Calculated properties

KYSiS₄ (space group P2₁) / PBEsol ΔSCF, scaled to measurement / energy of Ce³⁺'s lowest 4f-5d absorption: 2.90 eV / energy of Ce³⁺'s 5d-4f emission: 2.58 eV